Ba6Au5 (space group Immm) | r2SCAN | Drude plasma frequency: 3.16 eV | root-mean-square Fermi velocity: 4.00 ×10⁵ m/s | ρ_0 × λ: 21.3 ×10⁻¹⁶ Ω m² | lowest plasma frequency ω_p: 2.84 eV | largest principal value of ω_p: 3.33 eV | resistivity × MFP along the best axis: 19.5 ×10⁻¹⁶ Ω m²
Au3In2Ga2 (space group C2/m) | r2SCAN | mean atoms-in-molecules (AIM) basin volume for Au: 24.2 Å3 | mean atoms-in-molecules (AIM) basin volume for In: 20.3 Å3 | mean atoms-in-molecules (AIM) basin volume for Ga: 16.2 Å3
CsAuSe (space group Cmcm) | r²SCANh | volume per atom: 36.8 Å³ per atom [measured: volume 35.34 Å³/atom (diffraction)]
SnTeSe4 (space group C2/m) | r²SCAN+D3(BJ) | theoretical direct gap E_g,dir: 0.699 eV
Hf3ZnAl3 (space group C2/m) | r2SCAN | Zn-site V_zz: -4.75 ×10²¹ V/m² | asymmetry parameter of the electric field gradient at Zn: 0.34 | Zn quadrupolar coupling magnitude: 14.0 MHz | highest Zn NQR frequency: 4.11 MHz
C12H7CuN6O2 (space group P2_1) | r²SCAN+rVV10 | mean atoms-in-molecules (AIM) basin volume for Cu: 12.4 Å3 | mean atoms-in-molecules (AIM) basin volume for C: 9.1 Å3 | mean atoms-in-molecules (AIM) basin volume for O: 18.9 Å3 | mean atoms-in-molecules (AIM) basin volume for N: 19.0 Å3 | mean atoms-in-molecules (AIM) basin volume for H: 5.6 Å3
ZrW24Mo7 (space group Fm-3m), (211) surface | r2SCAN | surface energy per unit area: 3.53 J/m²
In3AsS3 (space group Cm), holes in the valence band | HSE06 + SOC | largest ratio of power factor to scattering time at 300 K: 14 ×10¹⁰ W/(m K² s) | largest ratio of power factor to scattering time at 600 K: 25 ×10¹⁰ W/(m K² s) | largest ratio of power factor to scattering time at 900 K: 31 ×10¹⁰ W/(m K² s)
VPd6Te (space group P4/mmm) | r2SCAN | mean atoms-in-molecules (AIM) basin volume for V: 10.2 Å3 | mean atoms-in-molecules (AIM) basin volume for Pd: 16.0 Å3 | mean atoms-in-molecules (AIM) basin volume for Te: 19.4 Å3
Y4Te3Se2S2 (space group C2/m) | HSE06 | theoretical energy gap: 2.08 eV
Hf3CN2 (space group Immm) | the Boltzmann equation for a metal (on r²SCAN's electron-phonon coupling, with PBEsol's spin-orbit correction) | electron mean free path λ at 300 K (r2SCAN, with any SOC correction): 7.8 nm | phonon-limited electrical resistivity at 300 K (r2SCAN, including any spin-orbit correction): 12.82 uOhm cm | electrical resistivity of a square nanowire 8 nm wide at 300 K (r2SCAN, with any SOC correction): 18.3 uOhm cm | Drude transport lifetime τ_tr at T = 300 K: 7.47 fs | ρ_max/ρ_min over directions (r2SCAN, SOC-corrected where applicable): 1.41 | ρ_ph(300 K) along the best-conducting direction (r2SCAN, SOC-corrected where applicable): 11.33 uOhm cm
AlSn3Cu2 (space group Fmm2) | r2SCAN | lowest ω_opt(Γ) (< 0 if imaginary): 68.30 cm^-1
Cd2ZnO3 (space group Imm2) | HSE06 + SOC | undoped Seebeck coefficient at 900 K in the density-of-states scattering model: -668 μV/K
PdRhTeO6 (space group P-31c) | r2SCAN | palladium 4d density of states at the Fermi energy per eV per palladium atom: 0.22 | rhodium 4d density of states at the Fermi energy per eV per rhodium atom: 0.44 | tellurium 5s density of states at the Fermi energy per eV per tellurium atom: 0.005 | tellurium 5p density of states at the Fermi energy per eV per tellurium atom: 0.015 | oxygen 2p density of states at the Fermi energy per eV per oxygen atom: 0.086
Au3InSn (space group P21/m) | r2SCAN | E_f: -0.11 eV per atom
CuCo3Pd2Se8 (space group R3m) | r2SCAN | mean atoms-in-molecules (AIM) basin volume for Cu: 15.2 Å3 | mean atoms-in-molecules (AIM) basin volume for Co: 10.3 Å3 | mean atoms-in-molecules (AIM) basin volume for Pd: 18.6 Å3 | mean atoms-in-molecules (AIM) basin volume for Se: 22.1 Å3